La (β fcc, Fm-3m, 4 atoms per cell, phase stable above 330 C) by measurement -> cell volume 148 Å³
Zn2AgAu (Fm-3m, Z = 4, diffraction) by measurement -> cell volume 250 Å³
LiMnVF6 (P321, 27 atoms per cell, 293 K, diffraction) by measurement -> cell volume 306 Å³
Rb2IrF6 (P-3m1, 9 atoms per cell, 296 K, diffraction) by measurement -> cell volume 148 Å³
H12C5NCl (P21/c, 76 atoms per cell, 173 K, diffraction) by measurement -> cell volume 700 Å³
VN (Fm-3m, Z = 4, diffraction) by measurement -> cell volume 70 Å³
CsLiSO4 (Pnma, 28 atoms per cell, diffraction) by measurement -> cell volume 455 Å³
Rb2ZrF6 (P-3m1, 9 atoms per cell, diffraction) by measurement -> cell volume 158 Å³
Cs2CdGe3Se8 (P212121, 56 atoms per cell, 293 K, diffraction) by measurement -> cell volume 1740 Å³
LiYF4 (I41/a, Z = 4) by measurement -> cell volume 290 Å³
Sr2Co3S2O3 (orthorhombic Pbam, new structure type, Pbam, 20 atoms per cell, single crystal, 300 K, x-ray diffraction) by measurement -> cell volume 293 Å³
Zn2TiO4 (spinel, Fd-3m, Z = 8, inverse spinel) by measurement -> cell volume 607 Å³